Calculated properties

| Compound | Space group | System | Functional | Remark | Energy of formation [eV/atom] | observed |
|---|---|---|---|---|---|---|
| Ru2O2IBr3 | P1, triclinic | - | TM | doubtful: it includes the strain energy of another functional's geometry | -0.67 | - |
| Ag2Au5Zn | I4/mmm | - | r2SCAN | - | -0.10 | - |
| CaGeTe2 | P4/mmm | - | optB88-vdW | doubtful: it includes the strain energy of another functional's geometry | -0.89 | - |
| Mg2Al3GaS4Se4 | P1, triclinic | - | HSE06 | - | -1.17 | - |
| Hf2NbS3Te3 | P3m1, trigonal | - | LAK | doubtful: it includes the strain energy of another functional's geometry | -1.10 | - |
| TiCu | Cmmm, orthorhombic | - | SOGGA | - | -0.06 | TiCu (P4/nmm): formation enthalpy = -19.2 kJ/mol (powder, high-temperature calorimetry) |
| ZrTe3O8 | Ia-3 | - | r2SCAN | - | -1.75 | - |
| Sr2Ni5Ge4 | Fmmm, orthorhombic | - | r2SCAN | - | -0.42 | - |
| Sn3C6Si | R3m | - | r²SCAN+rVV10 | - | 0.96 | - |
| Na2CaHf3O8 | R3m | - | r2SCAN | - | -3.25 | - |
| LaY2Cu | P4/mmm | - | vdW-DF2 | - | -0.12 | - |
| Cs3NdAc2Se6 | C2/m, monoclinic | - | r²SCAN+rVV10 | - | -2.07 | - |
| ScV2O6 | Cm, monoclinic | - | r²SCAN+U | - | -2.81 | - |
| SrGa2As2O | P63mc, hexagonal | - | r²SCANh | - | -1.36 | - |
| Rb2NaTmF6 | I4/m, tetragonal | - | r2SCAN | - | -3.63 | - |
| CsKGa2Pb2 | P4mm, tetragonal | - | AM05 | - | -0.10 | - |
| Rb2BiPuSe4 | P2/m | - | r²SCAN+rVV10 | - | -1.37 | - |
| AgAu3 | I4/mmm, tetragonal | - | r2SCAN | - | -0.06 | - |
| Sr3LaAl8 | R3m, rhombohedral | - | r2SCAN | - | -0.35 | - |
| AgAl0.5Sc0.5O2 | R-3m, rhombohedral | randomly mixed alloy | r2SCAN | - | -2.31 | - |
| GdBiSO2 | Cm | - | SevenNet-l3i5 (machine-learned potential) | - | -1.82 | - |
| CuAsSe4 | C2/c, monoclinic | - | MS-B86bl | doubtful: it includes the strain energy of another functional's geometry | 0.10 | - |
| Cu3Al2Sn | Amm2, orthorhombic | - | BEEF-vdW | doubtful: it includes the strain energy of another functional's geometry | 0.03 | - |
| PbTcO4Cl | Pmn21 | - | r2SCAN | - | -1.51 | - |